## monoclinic CuCdAlTe₃ in Cm
r2SCAN and r2SCAN+rVV10 results
εs: 10.6

## tetragonal CsRbLi₂Te₂ in P4mm
SG4 results
εs: 8.7

## RbHo2Cu3S5 in Cmcm
r2SCAN results
εs: 17.2

## trigonal CaZnSbH in P3m1
PBEsol results
εs: 21.9

## monoclinic Lu₆Ge₄O₁₇ in P2/c
r2SCAN results
εs: 10.4

## orthorhombic CdSb₂ in Pna2₁
r2SCAN and r2SCAN+rVV10 results
εs: 13.4

## Zn3MoO6 in R3
r2SCAN results
εs: 26.9

## Na2U2SiO8F2 in I41/amd
r2SCAN results
εs: 9.6

## tetragonal Ga₂SeS₂ in I4₁md
r2SCAN and r2SCAN+rVV10 results
εs: 7.6

## SrYAgSeTe2 in Cmcm
PBEsol results
remark: doubtful
εs: 18.1

## trigonal MgCd₃S₃Se in P3m1, under an applied pressure of 1 GPa
r2SCAN results
εs: 8.2

## SrEr2S4 in Pnma
r2SCAN results
εs: 15.2

## brownmillerite Sr₂In₂O₅, -1.6% [100] uniaxial strain
PBEsol results
remark: doubtful
εs: 13.4

## cubic Sr₂AlRuO₆ in Fm3̄m
r2SCAN and HSE06 results
εs: 22.8

## orthorhombic CsReO₄ in Pnma
r2SCAN results
εs: 6.0

## hexagonal AgAlO₂ in P6₃/mmc
r2SCAN0 results
εs: 9.4

## rhombohedral Li₄TaNb₃O₁₂ in R3
r2SCAN results
εs: 36.0

## c-BP
r2SCAN results
εs: 8.8
measured: static permittivity 11 (cubic, 298 K)

## double perovskite Ca₂AlTaO₆
HSE06+D3 results
εs: 19.4
measured: Ca(Al0.5Ta0.5)O3 (alloy, perovskite, P21/c): static permittivity 20 (ceramic, microwave frequency)

## monoclinic Ba₂GeS₄ in P2₁/m
r2SCAN and r2SCAN+rVV10 results
εs: 12.7

## CdTe
r2SCAN and r2SCAN+rVV10 results
εs: 10.5
measured: static permittivity 10.31 (0 K, low-frequency capacitance)

## monoclinic Mg₂Zn₃Se₃TeS in Cm
PBEsol results
remark: doubtful
εs: 9.3

## zinc-blende BeSe in F-43m, at 5 GPa
PBEsol results
εs: 7.5

## orthorhombic HfO₂ in Pbcn
PBEsol results
εs: 23.0
measured: HfO2 (phase not stated): static permittivity 24